With DFT-r2SCAN, we obtain for the Sc-Ag-Zn-Al compound Sc<sub>4</sub>AgZnAl<sub>2</sub> (space group R-3m) a bulk modulus of 83 GPa. Calculations on monoclinic NiP<sub>2</sub> with DFT-r2SCAN yield a bulk modulus of 120 GPa. With MACE-MPA-0 (machine-learned potential), we obtain for Cs<sub>2</sub>Bi<sub>2</sub>O<sub>5</sub> (cesium bismuth oxide) (space group P1) (remark: doubtful: it relaxed to a cell whose proportions differ from the given one's by over 8%) a bulk modulus of 18 GPa. Calculations on C<sub>7</sub>H<sub>8</sub>S (space group P2<sub>1</sub>/c) with r2SCAN+rVV10 yield a bulk modulus of 11 GPa. Calculations on the Hf-Al compound Hf<sub>3</sub>Al<sub>2</sub> (space group P4<sub>2</sub>/mnm) with DFT-r2SCAN yield a bulk modulus of 122 GPa. Calculations on the Y-Sc-Ga compound YScGa (space group P-62m) with DFT-r2SCAN yield a bulk modulus of 69 GPa. Calculations on Co<sub>3</sub>Al<sub>2</sub>B<sub>2</sub> (cobalt aluminum boride) (space group Cmmm) with PET-OMat-S (machine-learned potential) yield a bulk modulus of 190 GPa. When Fe5Si3 (P63/mcm) is measured, the bulk modulus is 172 GPa (Synchrotron XRD to 96 GPa). With DFT-r2SCAN, we obtain for Fe<sub>5</sub>Si<sub>3</sub> (iron silicide) (space group I4/mcm) a bulk modulus of 188 GPa. With DFT-r2SCAN, we obtain for PaC (space group Fm-3m) a bulk modulus of 180 GPa. Calculations on NiPtS<sub>4</sub> (nickel platinum sulfide) (space group P2/m) with r2SCAN+rVV10 yield a bulk modulus of 48 GPa. Calculations on CrTeBr (space group P3m1) with r2SCAN+rVV10 yield a bulk modulus of 26 GPa. Calculations on TiV<sub>3</sub>C<sub>2</sub>P<sub>2</sub> (space group P3m1) with DFT-r2SCAN yield a bulk modulus of 226 GPa.